Calculated properties

TaNb14Mo (P4/mmm) by r2SCAN => theoretical Eg 0.00 eV
C14H9F3N3 (P-1) by r²SCAN+rVV10 => total magnetic moment per atom 0.00 μB per atom
BePd contact on GaN(0001) by r2SCAN => interfacial energy per unit area (γ_int) 0.77 J m⁻²
aluminium monotelluride (C2/m) by AM05 => theoretical Eg 0.00 eV
face-centered cubic iridium, single gallium impurity atom by r2SCAN (remark: it replaces Ir) => solution energy relative to the elemental solute -0.47 eV, solution energy E_sol at solute saturation 0.39 eV, ΔV -0.1 Å³ per solute atom, E_bind of the solute with its most strongly bound neighboring vacancy 0.00 eV
LaAg9Zn3 (C2/m) by r2SCAN => principal EFG component Vzz at the La site 1.52 ×10²¹ V/m², electric field gradient asymmetry η at the lanthanum nucleus 0.13, magnitude of the La quadrupole coupling constant 7.58 MHz, maximum lanthanum nuclear quadrupole resonance (NQR) frequency 1.62 MHz
ZnIn4As4S (R3m) by r2SCAN => min. optical phonon freq. at Γ (imag. as negative) 32.23 cm⁻¹
MnFe2Co (I4/mmm) by MEAM (force field) => min. optical phonon freq. at Γ (imag. as negative) 169.4 cm⁻¹
manganese(II) orthogermanate (Pbam) by r²SCAN+U => vibrational free energy at 50 K 65 meV atom⁻¹, vibrational free energy at 100 K 64 meV atom⁻¹, vibrational free energy at 200 K 56 meV atom⁻¹, vibrational free energy at 298 K 41 meV atom⁻¹, vibrational free energy at 600 K -42 meV atom⁻¹, vibrational free energy at 1000 K -208 meV atom⁻¹
CaCrRuP2 (I-4m2) by r2SCAN => fractional change in magnetic moment per fractional change in volume 0.59, modulus of hydrostatic compression 92.2 GPa
Hf2Co3Ni (R-3m) by r2SCAN => elastic constant C11 315 GPa, elastic constant C12 158 GPa, elastic constant C13 107 GPa, elastic constant C33 247 GPa, elastic constant C44 74.2 GPa, elastic constant C14 14.8 GPa
BaMg9In2 (I41/amd) by r2SCAN => absorptive part of the interband relative permittivity at 3 eV 7.0, absorptive part of the interband relative permittivity at 5 eV 1.6
rhombohedral CuAlO2(01-12)/SrTiO3(110) junction by r²SCAN+rVV10 => separation work 0.823 J m⁻², shortest distance across the interface 1.88 angstrom, potential step due to the interface dipole 0.861 eV
Ba2ZnBiSb (Cmc2_1) by HSE06 => theoretical Eg 0.56 eV
Co2VSi2 (I4/mmm), lattice parameters set to Co2ZrSi2 values by PET-OMat-S (machine-learned potential) => VRH shear modulus G 49.61 GPa, aggregate Young's modulus Y (VRH) 130.4 GPa, elastic stiffness constant C11 185.8 GPa, elastic stiffness constant C12 48.03 GPa, elastic stiffness constant C13 91.04 GPa, elastic stiffness constant C33 259.2 GPa
Ti3FeRh2 (Cmmm) by r2SCAN => Re εr at 633 nm wavelength 2.7, imaginary dielectric function ε2(633 nm) 24
Na4LiI5(010) surface (Immm), t_film = 12.7 Å by HSE06 => valence band maximum below the vacuum level 6.60 eV
HgZn3Se4 (Pmn2_1) by r²SCAN+rVV10 => one-dimensional r.m.s. amplitude of vibration of mercury atoms at 0 K 0.044 angstrom, one-dimensional r.m.s. amplitude of vibration of zinc atoms at 0 K 0.049 angstrom, one-dimensional r.m.s. amplitude of vibration of selenium atoms at 0 K 0.043 angstrom
AgMg(110) on OsB2(210) (ruthenium diboride structure) by r²SCAN+rVV10 => ideal work of separation (W_sep) 2.51 J m⁻², work of adhesion (capped at twice the metal surface energy) 2.18 J m⁻², wetting angle θ 0 deg, film–substrate separation 1.37 angstrom
MgPdAuIn (F-43m) by r2SCAN => theoretical Eg 0.00 eV
Ca3CuSn3 (C2/m) by r2SCAN => principal EFG component Vzz at the Cu site 2.01 ×10²¹ V/m², electric field gradient asymmetry η at the copper nucleus 0.53, magnitude of the Cu quadrupole coupling constant 10.7 MHz, maximum copper nuclear quadrupole resonance (NQR) frequency 5.59 MHz
3R-molybdenum(IV) selenide, hole transport by r²SCAN with spin–orbit coupling (remark: The undoped crystal's own electrons and holes change the coefficient by 10 μV/K or more up to 10¹⁸ per cm³ at 900 K, and the second set's often at heavier doping and lower temperature too. Those values hang on the gap, and on giving electrons and holes the same relaxation time. r2SCAN usually makes a gap too narrow. HSE06 gives these bands a gap of 1.37 eV) => Seebeck coefficient at 600 K and a carrier concentration of 1e+18 cm⁻³ 576 μV/K, Seebeck coefficient at 600 K and a carrier concentration of 1e+19 cm⁻³ 380 μV/K, Seebeck coefficient at 600 K and a carrier concentration of 1e+20 cm⁻³ 193 μV/K, Seebeck coefficient at 600 K and a carrier concentration of 1e+21 cm⁻³ 82 μV/K
Zr2Ta2C3 (R-3m), (10-17) surface by r2SCAN => electron work function 3.98 eV
CaZr2S4 (Cmcm) by r2SCAN => magnitude of the Zr quadrupole coupling constant 10.8 MHz, maximum zirconium nuclear quadrupole resonance (NQR) frequency 3.20 MHz
YAgAl(11-20) surface (P-6m2), t_film = 6.9 Å by HSE12s => theoretical Eg 0.00 eV
Cd4ZnS2Te3 (R3m) by r²SCAN+rVV10 => V/N 29.3 Å^3/atom
Ge5Si3 (P-4m2), P substituting for Ge (site 3 of 3), 1 in 20 by r2SCAN => substitutional energy 0.62 eV
Mn23C6 (Fm-3m) by r2SCAN => V/N 10.4 Å^3/atom; vs experiment: volume 10.25 Å³/atom (298 K, diffraction)
RbInIBr (P4/mmm) by HSE06 => theoretical Eg 2.27 eV
Cu2MgO4 (I4_1/amd), T = 300 K by r2SCAN => median vg of heat-carrying phonons along the direction of lowest κ 2.0 km s⁻¹, median phonon lifetime (heat-carrying modes, minimum-κ direction) 25 ps
Zr4SiTe5 (C2/m) by r²SCAN+rVV10 => elastic constant C46 -6.2 GPa
Hf2ZrZn9 (R-3m) by r2SCAN => shear modulus G 61.9 GPa, Young's modulus E 158 GPa, Poisson coefficient 0.28, mass per unit volume 9.15 g/cm3, modulus of hydrostatic compression 119 GPa, universal anisotropy index A^U 0.11